{"formula": "orthorhombic LaYO₃ (001)/cubic HfO₂ (110)", "xc": "r²SCAN+rVV10", "ideal work of separation (W_sep) [J m⁻²]": 2.64, "shortest interatomic distance across the interface [angstrom]": 2.04, "interface dipole (ID) [eV]": -1.36}
{"formula": "triclinic C₂₈H₂₆Mn₂N₄O₁₀(011) surface", "sg": "P1̄, no. 2", "case": "terminated by H (out of CH) over 2 H (out of C₃H₃O), 2 H, half a layer of C, C₃HO (out of C₃H₃O), H, C (out of CH) and CHNO, from the bulk band edges", "xc": "r²SCAN+rVV10", "surface EA [eV]": 2.85}
{"formula": "orthorhombic Rb₂LiNd(BO₃)₂", "sg": "Pbcm, no. 57", "xc": "r²SCAN", "remark": "4f levels left out", "band-gap shift per unit pressure [meV/GPa]": 89.0, "calculated hydrostatic deformation potential of the gap (dE_g/dlnV) [eV]": -5.15, "calculated logarithmic volume derivative of the minimum direct bandgap [eV]": -5.15, "K [GPa]": 57.9}
{"formula": "Mg2Hg4Se5Te", "sg": "P3m1", "xc": "PET-OMAD-S (machine-learned potential)", "heat of formation [eV/atom]": -0.50}
{"formula": "podlesnoite (BaCa₂(CO₃)₂F₂)", "case": "substitutional potassium impurity at the barium site (KBa)", "xc": "r²SCAN with HSE06 band edges", "remark": "further charges may be stable", "ZPL energy for electron capture by the 0 charge state [eV]": 5.16, "lattice relaxation energy for electron capture by the 0 charge state [eV]": 1.30, "mean energy of the phonons coupled to electron capture by a center of charge 0 [meV]": 77, "lower limit on the Huang–Rhys factor for electron capture by a center of charge 0": 16.8, "classical activation energy for non-radiative electron capture by a centre of charge 0 [eV]": 2.87, "photoluminescence peak energy for radiative recombination of a conduction-band electron with the defect in charge state 0 [eV]": 3.86}
{"formula": "triclinic Ba₅Hf₂N₆", "sg": "P1̄, no. 2", "xc": "r²SCAN", "elastic constant C45 [GPa]": 4.7, "elastic constant C46 [GPa]": -6.8, "elastic constant C56 [GPa]": -1.9}
{"formula": "trigonal Sc₆Sn₂O", "sg": "P3̄m1, no. 164", "xc": "r²SCAN", "number of electrons outside the atoms per formula unit": 0.03}
{"formula": "orthorhombic KTO", "sg": "Pnma, no. 62", "case": "external pressure of 3 GPa", "xc": "PBEsol", "mean atomic volume [Å³/atom]": 14.4, "lab value": "KTaO3 (Pm-3m) at ambient pressure: volume = 12.69 Å³/atom (298 K, diffraction)"}
{"formula": "trigonal ScZrCdB₃", "sg": "P3̄m1, no. 164", "xc": "r²SCAN", "mass density [g/cm³]": 5.92, "E_hull (compound itself excluded from the hull) [meV per atom]": 42, "cohesive energy per atom [eV/atom]": 5.69, "electronic density of states at the Fermi level N(EF) [per eV per atom]": 0.46}
{"formula": "Fe3Rh", "sg": "P4/mmm", "xc": "r²SCAN", "volume magnetization μ0M [T]": 2.23, "spin polarization ratio at the Fermi level [%]": -39, "lab value": "Fe0.75Rh0.25 (alloy): saturation moment per atom = 2.39 μB (0 K)"}
{"formula": "La5S6", "sg": "C2/m", "xc": "r²SCAN+rVV10", "interband imaginary permittivity ε″ at 0.5 eV": 3.6, "interband imaginary permittivity ε″ at 0.75 eV": 15, "interband imaginary permittivity ε″ at 1 eV": 5.8, "interband imaginary permittivity ε″ at 1.25 eV": 2.5, "interband imaginary permittivity ε″ at 1.5 eV": 1.5, "interband imaginary permittivity ε″ at 2 eV": 1.2}
{"formula": "monoclinic Ba₂Cd(HPO₄)₂(H₂PO₄)₂", "sg": "P2₁/c, no. 14", "xc": "r²SCAN", "number of electrons in occupied 3p states per P atom": 1.1, "P 3p-band center vs. VBM (occupied states) [eV]": -5.03, "number of electrons in occupied 2p states per O atom": 5.1, "O 2p-band center vs. VBM (occupied states) [eV]": -2.79}
{"formula": "trigonal AgAuNiSn", "sg": "P3m1, no. 156", "xc": "HISS+SOC", "mean atomic volume [Å³/atom]": 17.4}
{"formula": "chalcopyrite-type zinc tin antimonide(101) surface", "case": "terminated by half a layer of Sb over Zn, from the bulk band edges", "xc": "r²SCAN+rVV10", "surface EA [eV]": 4.11}
{"formula": "tetragonal ScHfIn", "sg": "P4/nmm, no. 129", "xc": "WC", "density of electronic states g(E) within roughly 0.2 eV on either side of the Fermi level [states/eV per atom]": 0.890}
{"formula": "monoclinic Mg₈RhZn₂", "sg": "C2/m, no. 12", "xc": "r²SCAN", "real part ε1 of the complex permittivity for 633 nm light": -16, "imaginary part of the dielectric function at 633 nm": 23}